* ordered SnS1.5Se0.5 in Pmn21, 2D form, 1 ML: PBE+D3(BJ) cleaving energy 0.33 J m-2
* La2AuGe3 (lanthanum gold germanide) in P6/mmm, non-spin-polarized: PBE crystallographic density Dx 7.97 g/cm3, cohesive energy of the solid 4.57 eV atom⁻¹, total DOS at the Fermi energy 0.45 per eV per atom
* CoPtIrAl3 in P4mm: PET-OMat-S (machine-learned potential) polycrystalline shear modulus in the Voigt-Reuss-Hill approximation 57.86 GPa, E_Hill 157.6 GPa, C11 264.2 GPa, C12 130.3 GPa, C13 181.2 GPa, C33 199.7 GPa
* MoS2 (dopant: Nb, doping density: 10^18.3/cm³, growth: 480 °C at anion share 0): HSE06 defect energies with mass action (remark: in holes, at the solubility limit) log10 of the doping limit in cm⁻³ 17.80
* UTaCN in Pnma: r2SCAN crystallographic density Dx 14.22 g/cm3, decomposition energy ΔEd (compound minus competing phases) 3 meV atom⁻¹, cohesive energy of the solid 7.55 eV atom⁻¹, total DOS at the Fermi energy 0.61 per eV per atom
* intermetallic BaAgSn3 in I4mm: linear response in PBEsol λ 0.32
* AlF3 (aluminum fluoride) in P6/mmm: r2SCAN+rVV10 calculated band-gap energy 8.66 eV; vs experiment: AlF3 (R-3c): band gap = 11.0 eV (approximate value)
* intermetallic Y2In in P63/mmc, wavelength: 633, thickness: 10: r2SCAN, for the best-conducting or the mean polarisation first plasmon energy Ep (best-conducting or mean polarisation) 12.77 eV
* NaInZrBr6 (sodium indium zirconium bromide) in R3, gap: HSE06, wavelength: 589, thickness: 500: r2SCAN with independent particles and HSE06's gap, at 589 nm real part of the refractive index at 589 nm (provided the direct gap exceeds the photon energy) 2.29, Δn at 589 nm (for hν < direct Eg) 0.249
* guanajuatite (Bi2Se3): r2SCAN, of the electrons alone, at long wavelengths n_max − n_min 0.760, optical refractive index 3.898
* Mg2Ir in I4/mmm: r2SCAN cell volume per atom 16.5 Å³/atom
* layer of Pd3Sn on the (111) face of iridium (strain +1.2%, temperature 150 °C): RPBE harmonic vibrations metal–CO stretching frequency for on-top CO 395 1/cm, C–O stretching mode of atop-bound CO 2049 1/cm
* ZrNbF6 in Fm-3m: r2SCAN net magnetization 0.00 μB per atom
* Na in Im-3m, starting from the I-43d structure: PBEsol (remark: doubtful) cell volume per atom 35.5 Å³/atom; vs experiment: volume = 37.98 Å³/atom (78 K, diffraction)
* Rb2CrCl4 (rubidium chromium chloride) in Cmce: PBE crystallographic density Dx 2.87 g/cm3, decomposition energy ΔEd (compound minus competing phases) 27 meV atom⁻¹, cohesive energy of the solid 3.22 eV atom⁻¹; vs experiment: Rb2CrCl4 (phase not stated): density = 2.91 g/cm³
* B20 PtAl in P213: PBEsol electron–phonon coupling constant times mean square phonon energy 80 meV², Allen–Dynes logarithmic average frequency 15.2 meV
* C49 HfSi2 in Cmcm: r2SCAN crystallographic density Dx 8.02 g/cm3, decomposition energy ΔEd (compound minus competing phases) 10 meV atom⁻¹, cohesive energy of the solid 5.79 eV atom⁻¹, total DOS at the Fermi energy 0.21 per eV per atom; vs experiment: density = 8030 kg/m³, or 8.03 g/cm³ (C49)
* CaCoGeH in P4/nmm: phonons alone in r2SCAN, at 300 K electron mean free path λ at room temperature (r2SCAN) 9.2 nm
* ordered Cs0.5Rb0.5ClF in I4mm: r2SCAN+rVV10 net magnetization 0.00 μB per atom
* NaVSb2 (sodium vanadium antimonide) in P-6m2: r2SCAN+rVV10 crystallographic density Dx 5.54 g/cm3, decomposition energy ΔEd (compound minus competing phases) 71 meV atom⁻¹, cohesive energy of the solid 3.20 eV atom⁻¹, total DOS at the Fermi energy 0.44 per eV per atom
* BaMg2Ag2 in I4/mmm: PBE crystallographic density Dx 4.78 g/cm3, decomposition energy ΔEd (compound minus competing phases) 43 meV atom⁻¹, cohesive energy of the solid 2.17 eV atom⁻¹, total DOS at the Fermi energy 0.48 per eV per atom
* NaC4Bi2 in P21/m: r2SCAN+rVV10 crystallographic density Dx 6.12 g/cm3, cohesive energy of the solid 5.31 eV atom⁻¹, total DOS at the Fermi energy 0.204 per eV per atom
* intermetallic ScNi in Pm-3m, wavelength: 800, thickness: 10: PBE minimum ħω_p over polarizations 6.30 eV, reflectance (800 nm) 59 %, −Re(ε)/Im(ε) at a wavelength of 800 nm 0.72, CIE 1976 lightness (L*) 68, a* (redness/greenness) -1, CIELAB yellow-blue coordinate b* -5
* UNiSb2 in P4/nmm: r2SCAN+rVV10 maximum local magnetic moment 2.35 Bohr magnetons, μ_0M_s 0.00 T, magnitude of the spin polarisation P at the Fermi energy 0.0 %, energy change from FM to the most stable non-FM ordering -43 meV per magnetic atom
* Cu4SI2 in P-3m1: r2SCAN+D4 DOS effective mass of electrons mde 0.16 m_0, minimum energy separation to the next conduction band for states near the CBM 2.00 eV, smallest principal value of the conduction-band effective mass tensor 0.11 m_0, heaviest principal electron mass 0.49 m_0, CB to CB+1 separation ΔE at the CBM k-point 2.06 eV, density of states effective mass of holes mdh 2.13 m_0
* La2TiInO6 in P4/mmm: SevenNet-0 (machine-learned potential) lowest ω_opt(Γ) (< 0 if imaginary) -216.8 1/cm
* CuAu-ordered Ga2PAs in P-4m2, +0.75% biaxial strain in the (001) plane: PBE0@PBE calculated band-gap energy 2.47 eV; vs experiment: unstrained GaP0.5As0.5 (alloy, F-43m): band gap = 2.05 eV
* rock-salt NaF in Fm-3m, -1% uniaxial strain along [110]: PBEsol lowest ω_opt(Γ) (< 0 if imaginary) 244.0 1/cm
* Gd2Co5B2 (gadolinium cobalt boride) in R-3m: r2SCAN net magnetization 1.21 μB per atom
* CsYS4 in P4/nbm: r2SCAN+rVV10 cell volume per atom 25.2 Å³/atom
* (100)-oriented rutile GeO2 surface, 8.9 Å thick film: LAK (remark: doubtful: it includes the strain energy of another functional's geometry) surface formation energy 1.19 J m-2
* phenakite-type LiAlGeO4: r2SCAN+rVV10 net magnetization 0.00 μB per atom